Computed values

- RbLuO$_2$ in #166: r2SCAN volume 16.2 Å³/atom [experiment: volume = 15.98 Å³/atom (diffraction)]
- Pd$_3$PtZn in #15: r2SCAN reflectivity (450 nm) 60 %, reflectivity (550 nm) 64 %, reflectivity (633 nm) 67 %, reflectivity (650 nm) 68 %
- BaCu$_6$Ge$_2$S$_8$ in #57, aluminum at the germanium position, site 4d at 0.46 0.96 0.25, in the growth that favours it most: r2SCAN with HSE06 band edges E$_{form}$ (E$_F$ at midgap) -0.18 eV
- (011)-oriented barium nitridoborate surface in #19, top layer a half-occupied layer of Ba$_2$N$_2$, then Ba: r2SCAN shift of the outer N atoms toward the vacuum, relative to the slab midplane -0.14 Å, shift of the outer Ba atoms toward the vacuum, relative to the slab midplane -0.19 Å
- MgHgSe$_2$ in #8: r2SCAN+rVV10 hole mass 2° off the ab-plane normal 0.45 m₀, effective mass of holes in the b direction 1.4 m₀, effective mass of holes at 2° to the a-axis 2.3 m₀
- Zn$_3$Ga$_2$Se$_6$ in #146: r2SCAN volume 23.9 Å³/atom
- In4Sb3As in P3m1: LDA volume 31.7 Å³/atom
- Ta$_4$CoSi in #97, +1.6% uniaxial strain along [110]: PBEsol lowest zone-center optical phonon frequency (negative if imaginary) 90.83 cm-1
- Ba$_2$MgAg$_4$Al$_3$ in #115: r2SCAN distance between the nearest silver and aluminum atoms 2.68 Å, distance between the nearest magnesium and silver atoms 2.77 Å, distance between the nearest barium and silver atoms 3.53 Å
- MgI$_2$·2H$_2$O in #12: r2SCAN+rVV10 E$_{form}$ -1.18 eV per atom
- NbO(AsO$_4$) in #85, missing arsenic atom: r2SCAN with HSE06 band edges (remark: further charges may be stable) ε(2−/−) − E$_v$ 2.84 eV, E$_c$ − ε(2−/−) 1.99 eV, ε(3−/2−) − E$_v$ 2.85 eV, E$_c$ − ε(3−/2−) 1.98 eV, ε(5−/3−) − E$_v$ 3.11 eV, E$_c$ − ε(5−/3−) 1.73 eV
- BaCuTeF in P4/nmm, (102) surface, ending in CuF over BaTe: r2SCAN shift of the outer F atoms toward the vacuum, relative to the slab midplane -0.14 Å, shift of the outer Cu atoms toward the vacuum, relative to the slab midplane -0.74 Å
- BaAuSi in #194: r2SCAN 300 K lattice-scattering resistivity in the basal plane 24.32 μΩ-cm, phonon-limited electrical resistivity ρ$_c$ at 300 K 226.0 μΩ-cm, e-ph coupling constant 0.532, mean free path of electrons at 300 K 4.424 nm
- Mo3S4 in R-3, at 3 GPa: r2SCAN lattice parameter a 9.128 Å, unit-cell parameter c 10.82 Å, mass per unit volume 5.308 g/cm^3, average nearest-neighbour interatomic distance 2.401 Å, minimum distance from S to its nearest neighbors 2.399 Å, first-shell S bond distance (max.) 2.451 Å [experiment: Mo3S4 (R-3) at ambient pressure: density = 5.2 g/cm³ (X-ray density from lattice parameters); Mo3S4 (α, R-3) at ambient pressure: a = 9.2, c = 10.88 Å]
- PbCo2Cl6 in C2/m: r2SCAN+U+rVV10 effective mass of electrons in the layer plane 9.5 m₀, density of states effective mass for electrons 11 m₀, N$_C$ (300 K) 9.6e+20 per cm³, energy of the next same-spin conduction band above the lowest conduction band 0.00 eV, m$_h$* 5.1 m₀, in-plane hole effective mass 5.5 m₀
- AgSbP$_2$S$_6$ in #2: r2SCAN+rVV10 shifted to the HSE06 gap calculated absorption onset energy minus bandgap 0.50 eV, energy at which direct absorption first reaches 10 per micrometre 3.07 eV, direct absorption coefficient at 589 nm 0.00 per μm, theoretical maximum power conversion efficiency of a 0.5 μm thick solar cell from direct absorption 10.8 %
- Cu$_2$Ag$_5$ in #139: r2SCAN 3d-projected local density of states at the Fermi level per eV per copper atom 0.080, 4d-projected local density of states at the Fermi level per eV per silver atom 0.042
- Sr$_2$Pb in #62: r2SCAN magnetization M 0.00 μB/atom
- Sr$_3$Pd$_2$Sb$_4$ in #12: r2SCAN+rVV10 worst-axis ρ$_{0λ}$ 99.1 ×10⁻¹⁶ Ω m²
- alpha-mercurous molybdate, at 600 K: r2SCAN+rVV10 lattice thermal conductivity κ$_L$ of an individual 100 nm crystallite along the a axis 1.0 W/(m·K), phonon thermal conductivity in the b direction inside one 100 nm grain 0.56 W/(m·K), lattice contribution to the thermal conductivity along c within one grain of size 100 nm 1.2 W/(m·K)
- Rb$_3$PuCl$_6$ in #14: r2SCAN+U calculated bandgap 2.06 eV
- PtSnS in Pca21: r2SCAN modulus of rigidity (G) 68 GPa, modulus of elasticity in tension 172 GPa
- AgGeS2 in Pmn21: r2SCAN interband imaginary permittivity ε″ at 0.5 eV 0.74, interband imaginary permittivity ε″ at 0.75 eV 5.7, interband imaginary permittivity ε″ at 1 eV 9.1, interband imaginary permittivity ε″ at 1.25 eV 4.8, interband imaginary permittivity ε″ at 1.5 eV 2.8, interband imaginary permittivity ε″ at 2 eV 2.6
- Nb$_2$CP MAX phase: r2SCAN interband imaginary permittivity ε″ at 3 eV 15, interband imaginary permittivity ε″ at 5 eV 11
- Sc5In3 in P63/mcm: r2SCAN average net Bader charge per Sc atom 1.30 e, average net Bader charge per In atom -2.17 e
- CaMgAsCl in #166: r2SCAN+rVV10 shifted to the HSE06 gap RI (long-wavelength limit) 2.34, high-frequency dielectric constant 5.46, n at 589 nm 2.50, Δn (long-wavelength limit) 0.037, birefringence at 589 nm 0.063, reciprocal dispersive power 10
- MgBe$_5$Pd$_2$Te$_8$ in #115: HSE06 calculated E$_g$^dir 1.66 eV
- BaHoAgSe$_3$ in #63: r2SCAN+rVV10 mean Bader atomic volume of silver 19.9 Å3, mean Bader atomic volume of barium 26.7 Å3, mean Bader atomic volume of holmium 16.0 Å3, mean Bader atomic volume of selenium 31.9 Å3
- LaRhBi$_2$ in #129: r2SCAN+rVV10 D(E$_F$) with spin-orbit interaction 0.54 per eV per atom
- InTiS$_2$ in #166: r2SCAN E$_{form}$ -1.19 eV per atom
- La6US12 in R-3: r2SCAN+rVV10 shifted to the HSE06 gap RI (long-wavelength limit) 2.46, high-frequency dielectric constant 6.05, n at 589 nm 2.69, Δn (long-wavelength limit) 0.056, birefringence at 589 nm 0.078, energy at which direct absorption first reaches 1 per micrometre 2.43 eV
- LaYTa$_2$O$_8$ in #3: LDA directionally averaged hole effective mass (harmonic mean) 2.046 m₀